r²SCAN shifted to the HSE06 gap run on CaZnSi2O6 [C2/c] finished: refractive index at long wavelengths = 1.64, electronic permittivity = 2.69, refractive index at 589 nm = 1.65, birefringence at long wavelengths = 0.045, birefringence at 589 nm = 0.047, Abbe number = 68; vs lab value: refractive index 1.72 (powder, at 589 nm, middle principal value, optical microscopy)
r²SCAN+U run on orthorhombic scandium molybdenum oxide Sc3MoO7 [C222_1, #20] finished: field gradient Vzz (Mo) = -9.92 ×10²¹ V/m², field gradient's asymmetry (Mo) = 0.63, quadrupole coupling size (Mo) = 5.28 MHz, highest NQR line (Mo) = 1.48 MHz
r²SCAN+rVV10 run on Pt(111)/scheelite-type BaWO4(101) interface finished: spacing = 2.33 Å
DFT (r2SCAN) run on orthorhombic Li7H5O [Cmcm, #63] finished: volume = 8.2 Å³/atom
hybrid DFT (HSE06) run on hexagonal NaBC [P6_3/mmc, #194] finished: calculated least direct gap = 1.97 eV
hybrid DFT (HSE06) run on rhombohedral RhGeTe3 [R-3, #148] finished: calculated least direct gap = 1.23 eV, calculated band gap with spin-orbit coupling = 0.36 eV, calculated least direct gap with spin-orbit coupling = 1.12 eV
DFT (r2SCAN) run on YMn2Ga2C [P4/mmm] finished: resistivity times mean free path along worst axis = 26.0 ×10⁻¹⁶ Ω m²
r²SCAN+rVV10 run on monoclinic sodium holmium chloride Na3HoCl6 [P2_1/c, #14] finished: rms displacement at 298 K (Na, a) = 0.182 Å, rms displacement at 298 K (Na, b) = 0.154 Å, rms displacement at 298 K (Na, c) = 0.217 Å, rms displacement at 298 K (Ho, a) = 0.128 Å, rms displacement at 298 K (Ho, b) = 0.117 Å, rms displacement at 298 K (Ho, c) = 0.128 Å
r²SCAN+rVV10 run on P-4m2 Si3Ge(110) [diamond structure (100)] on P4/nmm WO3(001) finished: work of separation = 1.46 J/m², shortest distance across = 1.66 Å
the study of a molecule's splitting in DFT (RPBE, on a path from the gas that only a learned potential relaxed) run on (210)-oriented orthorhombic zirconium palladium antimonide ZrPdSb surface [Pnma, #62] (remark: on (210)) finished: barrier to splitting gaseous O2 in RPBE = 0.00 eV
r²SCAN+rVV10 run on rhombohedral La2SbTe [R-3m, #166] finished: volume = 34.3 Å³/atom
hybrid DFT (HSE06) run on Li2MgCl4 [Cmmm] finished: lattice constant a = 7.312 Å, lattice constant b = 10.38 Å, lattice constant c = 3.628 Å, density = 2.171 g/cm³, mean distance to the nearest neighbour = 2.513 Å